Measured properties

MnS (γ, hexagonal, P63mc, 4 atoms per cell, 298 K) | experimental | unit cell volume 88.62 Å³
NbB2 (C32 (AlB2 type), P6/mmm, 3 atoms per cell) | experimental | unit cell volume 27.39 Å³
C9H7NaO7 (P-1, 48 atoms per cell, 296 K, diffraction) | experimental | unit cell volume 484 Å³
WOCl4 (I4, 12 atoms per cell, crystal structure determination) | experimental | unit cell volume 287.3 Å³
BaY2NiO5 (Immm, Z = 2, 294 K, diffraction) | experimental | unit cell volume 245.3 Å³
MgGa2O4 (partly inverse spinel, Fd-3m, 56 atoms per cell, inversion parameter 0.33) | experimental | unit cell volume 567.7 Å³
Cs2KAl3F12 (R-3m, hexagonal axes, 54 atoms per cell) | experimental | unit cell volume 813.1 Å³
CoF2 (rutile, P42/mnm, 6 atoms per cell) | experimental | unit cell volume 70.47 Å³